When PaCrAl intermetallic [C2/m] is calculated with r²SCAN, the ω_p is 3.03 eV, the root mean square (RMS) electron velocity on the Fermi surface is 2.80 ×10⁵ m/s, the resistivity–mean free path product (ρλ) is 16.3 ×10⁻¹⁶ Ω m², the ω_p,min is 2.33 eV, the maximum plasma frequency is 3.91 eV and the resistivity × MFP along the best axis is 11.0 ×10⁻¹⁶ Ω m². When ordered Ga0.25Al0.75As [P-43m] (temp. 600 K) is calculated with r²SCAN, the median MFP of heat-carrying phonons is 140 nm, the median speed of heat-carrying phonons is 2.8 km s⁻¹ and the κ-weighted median phonon relaxation time is 44 ps. When zinc cobalt fluoride (Zn2CoF6) [R3] is calculated with r2SCAN+U, the V_zz at the Co nucleus is 9.37 ×10²¹ V/m², the asymmetry parameter of the electric field gradient at Co is 0.00, the absolute value of eQV_zz/h at the cobalt nucleus is 95.2 MHz and the maximum cobalt nuclear quadrupole resonance (NQR) frequency is 20.4 MHz. We ran r²SCAN on U4Tc7Si6 [Im-3m] and found that its real permittivity ε′ at 633 nm is 10 and its imaginary part of the relative permittivity at 633 nm is 33. When SrY2O4 [Pnma] is calculated with r²SCAN, the E_hull is 0.0 meV per atom, the cohesive energy per atom is 6.68 eV atom⁻¹ and the crystal density is 5.35 g/cm^3. Experimentally, it has a density of 5.28 g/cm³ (ceramic, 298 K, bulk density of sintered sample, 98.8% dense). We ran r2SCAN+rVV10 on vanadium sulfide (VS2) [R-3m] and found that its vanadium 3d occupation number per atom is 3.7, its V 3d-band center vs. E_F (occupied states) is -2.97 eV, its sulfur 3p occupation number per atom is 4.4 and its S 3p-band center vs. E_F (occupied states) is -3.48 eV. When lithium calcium chloride (LiCaCl3) [Cmc21] (+1.12% shear, axes [001] and [010]) is calculated with HSE06+BSE, the electron–hole binding energy of the lowest direct excitonic state is 1.127 eV, the lowest bright exciton energy is 5.973 eV and the real part of the complex refractive index at 589 nm with excitonic effects is 1.883. When SrAg6Ga2 intermetallic [P4/mmm] is calculated with r²SCAN, the bulk elastic modulus is 72 GPa. When Ba3SnO(110) on top of ZnSnP2(110) is calculated with r2SCAN+rVV10, the minimum interfacial distance is 2.83 Å and the interface dipole is -2.77 eV. When β-MgAgSb is calculated with r²SCAN, the computed VBM–CBM gap is 0.00 eV. When MgAgSb (I-4c2) is measured, the band gap is 0.16 eV (estimate from experiment). We ran r²SCAN on gadolinium hafnium oxide (Gd4Hf3O12) [P-1] and found that its first-neighbor distance r(Hf–O) is 2.06 Å and its first-neighbor distance r(Gd–O) is 2.21 Å. When scandium sulfide (ScS) [P63/mmc] is calculated with r²SCAN, the V_zz at the Sc nucleus is -0.89 ×10²¹ V/m², the asymmetry parameter of the electric field gradient at Sc is 0.00, the absolute value of eQV_zz/h at the scandium nucleus is 4.75 MHz and the maximum scandium nuclear quadrupole resonance (NQR) frequency is 1.02 MHz. We ran HSE06 on C15H18N2O3 [P-1] and found that its computed minimum direct band gap is 2.87 eV and its computed E_g^SOC is 2.85 eV. When La3IrPd2 [Cmmm] is calculated with r²SCAN, the average Bader charge of La is 1.40 e, the average Bader charge of Ir is -1.74 e and the average Bader charge of Pd is -1.23 e. When TaMn2 [Fd-3m] is calculated with r²SCAN, the magnetic moment is 0.00 Bohr magnetons per atom. When Fe2Co intermetallic [P-3m1] is calculated with r²SCAN, the modulus of elasticity in shear is 104 GPa, the modulus of elasticity is 265 GPa, the Poisson ratio is 0.28, the crystal density is 8.24 g/cm^3, the modulus of hydrostatic compression is 197 GPa and the universal anisotropy index A^U is 0.51.